DFT results

Within WC, the (110) facet of Ta-Pd compound TaPd (P4/mmm) (film thickness 11.8 Å) is found to have a calculated energy gap of 0.00 eV. Within HSE, ZnCsAsO4 (P2_1/c) is found to have a calculated energy gap of 5.12 eV. Within DFT-LDA, the Pt-Pd-Zn compound PtPdZn (I4mm) is found to have a calculated energy gap of 0.00 eV. the sodium lithium thallium bromide Na2LiTl2Br5 (C2/m) was studied in HSEsol, where its calculated energy gap equals 3.74 eV. A (110) film of NbRhAl2 (about 8 Å thick (on the ordered crystal's own axes), with Cu for the outermost Al) was studied in HISS, where its calculated energy gap equals 0.00 eV. Within r²SCAN, the Pt-Al compound PtAl (R-3m) is found to have a calculated energy gap of 0.00 eV. In the lab, PtAl (cubic chiral B20 (FeSi type), P213) shows a band gap of 0 eV (metallic, no gap). SrThBr6 (Pmma) was studied in HSE, where its calculated energy gap equals 3.81 eV. TlPTeO5 (P-1) was studied in HSE, where its calculated energy gap equals 4.65 eV.